| Element | Atomic electron affinity (eV) |
|---|---|
| Se | 2.02 |
| Ar | unbound |
| Gd | 0.21 |
| Xe | unbound |
| Ta | 0.33 |
| Li | 0.62 |